Measurements on RuS2 (Pa-3) find a band gap of 1.3 eV (single crystal, optical). We ran revPBE on pyrite-type RuS2 and found that its computed band gap is 0.60 eV.

When MnTi2GeO6 (R3) is calculated with r²SCAN+U, the elastic constant (C11) is 243 GPa, the elastic constant (C12) is 121 GPa, the elastic constant (C13) is 79.4 GPa, the elastic constant (C33) is 96.9 GPa, the elastic constant (C44) is 24.6 GPa and the elastic constant (C14) is 9.5 GPa.

When RuSb2 (Pnnm) is measured, the band gap is 0.3 eV (powder, 300 K, thermal activation of conductivity). When marcasite-type RuSb2 is calculated with r²SCANh, the computed band gap is 0.56 eV.

When TiWB (Cmcm) is calculated with r2SCAN meta-GGA, the absorption of a small sphere in water (400 to 700 nm) is 11 μm²/μm³ and the absorption of a small sphere in water (700 to 1350 nm) is 5.0 μm²/μm³.

We ran r2SCAN meta-GGA on YbNi4Au (#216) and found that its log moment slope with log volume is 0.92 and its hydrostatic bulk modulus is 154 GPa.

When electrons in anatase HfO2 (I41/amd) is calculated with HSE06 with spin–orbit coupling, the Seebeck coefficient at 900 K (doping 1e+18 per cm³) is -597 μV/K, the Seebeck coefficient at 900 K (doping 1e+19 per cm³) is -399 μV/K, the Seebeck coefficient at 900 K (doping 1e+20 per cm³) is -209 μV/K and the Seebeck coefficient at 900 K (doping 1e+21 per cm³) is -66 μV/K.

When BaCoNiP2 (#119) is calculated with r2SCAN meta-GGA, the resistivity times mean free path along worst axis is 26.8 ×10⁻¹⁶ Ω m².

When KH2SeI (#51) is calculated with r²SCAN+rVV10, the hole mass (along c) is 0.64 m_e, the hole mass (along b) is 1.3 m_e and the hole mass (along a) is 9.9 m_e.

We ran HSE06 hybrid DFT on LiBaCoF6 (#14) and found that its computed least direct gap is 4.39 eV.

We ran r²SCAN+rVV10 on Na3Tl3ZnBr8 (R-3m) and found that its band centre from the valence band top (filled shells, Br 4p) is -1.86 eV.

We ran HSE06 hybrid DFT on a disordered solid solution of (InxLu1−x)2O3 (x = 0.625) (#206) and found that its computed band gap is 3.53 eV.

When CdSb2O6 (P-31m) is calculated with r2SCAN meta-GGA, the bulk modulus is 129 GPa.